{"formula": "C11H7ClFN3O (Cc, 96 atoms per cell, 120 K, diffraction)", "source": "experimental", "cell volume [Å³]": 1056}